Q: What does r2SCAN+rVV10 give for trigonal RbGaSbH in #156?
A: The calculated direct gap Eg,dir with spin-orbit coupling included is 0.91 eV.

Task: estimate the r2SCAN+rVV10 result for orthorhombic Cs2Ni2RhS4 in #69.
Answer: electric field gradient Vzz at Cs -6.36 ×10²¹ V/m², EFG asymmetry parameter η at the Cs site 0.13, abs(CQ) for Cs 0.528 MHz, highest pure quadrupole resonance frequency of cesium 0.113 MHz, electric field gradient Vzz at Ni -11.9 ×10²¹ V/m² and EFG asymmetry parameter η at the Ni site 0.58

Q: What does r2SCAN+rVV10 give for h-BN in #194 (uniaxially strained by +0.5% along [11-20])?
A: The calculated direct gap Eg,dir is 5.151 eV.
In the lab, BN (hexagonal layered, P63/mmc) shows a smallest direct gap of 6.36 eV (film, 300 K, photocurrent excitation spectroscopy).

Q: What does r2SCAN give for tetragonal CoRh3Ga2 in #123?
A: The plasma frequency is 4.41 eV, the rms electron group velocity at EF is 4.35 ×10⁵ m/s, the minimum plasma frequency is 3.91 eV and the ωp,max is 4.64 eV.

Task: estimate the MS-B86bl result for tetragonal Y2Hg2In in #127 (under biaxial strain of -4.5% in the (100) plane, other dimensions fixed).
Answer: D(E) averaged from about 0.2 eV below to about 0.2 eV above EF 0.593 states/eV per atom

Task: estimate the r2SCAN + spin-orbit coupling result for conduction-band electrons in tetragonal BaAl2Te4 in #125.
Answer: thermoelectric power (TEP) at 300 K with doping of 1e+18 per cubic centimetre -348 μV K⁻¹, thermoelectric power (TEP) at 300 K with doping of 1e+19 per cubic centimetre -164 μV K⁻¹ and thermoelectric power (TEP) at 300 K with doping of 1e+20 per cubic centimetre -54 μV K⁻¹

Task: estimate the r2SCAN result for tetragonal TiVSn in #139.
Answer: calculated electronic band gap 0.0 eV

Q: What does r2SCAN give for trigonal La3MgCo8 in #156?
A: The E_form is 0.1 eV atom⁻¹.

Task: estimate the HSE06 result for tetragonal Nb2Mo3 in #139.
Answer: V/N 16 Å^3/atom

Task: estimate the r2SCAN+rVV10 result for orthorhombic Ag2InSnS4 in #31.
Answer: Ag-4d N(EF) per eV per Ag atom 0.023, In-5s N(EF) per eV per In atom 0.060, In-5p N(EF) per eV per In atom 0.11, Sn-5s N(EF) per eV per Sn atom 0.36, Sn-5p N(EF) per eV per Sn atom 0.13 and S-3p N(EF) per eV per S atom 0.17

Task: estimate the HSE06 result for tetragonal Ti2PdNiZn2In2 in #115.
Answer: calculated electronic band gap 0.0 eV

Q: What does r2SCAN give for amorphous Si73Mg27 oxide (remark: a learned potential made the glass)?
A: The DC dielectric constant is 5.194.

Task: estimate the r2SCAN result for the β-Ga2O3(-201)/VRh interface.
Answer: γ_int 0.68 J/m^2

Q: What does r2SCAN give for orthorhombic YMg4Co in #51?
A: The K0 is 49 GPa.

Task: estimate the PET-MAD-S 1.6 (machine-learned potential) result for cubic CuZnBi in #216.
Answer: K0 75 GPa

Q: What does r2SCAN give for the orthorhombic BiCuS(010) surface in #62?
A: The workfunction is 4.5 eV.